1. FeSiO₃ (space group C2/c): r2SCAN+U G 39.8 GPa, Young's modulus of elasticity 103 GPa, Poisson coefficient 0.29, density 3.93 g cm⁻³, bulk modulus under hydrostatic loading 53.9 GPa, elastic anisotropy index Aᵁ 4.8 [observed: bulk modulus 113 GPa (clinoferrosilite, C2/c, single crystal, isothermal, third-order Birch-Murnaghan fit, high-pressure phase extrapolated to zero pressure, high-pressure single-crystal XRD); FeSiO3 (ferrosilite, orthorhombic, Pbca): density 3.96 g/cm³; FeSiO3 (Pbca): shear modulus 52 GPa (295 K, Voigt-Reuss-Hill average of measured elastic constants), Poisson's ratio 0.28 (295 K, Voigt-Reuss-Hill average of measured elastic constants)]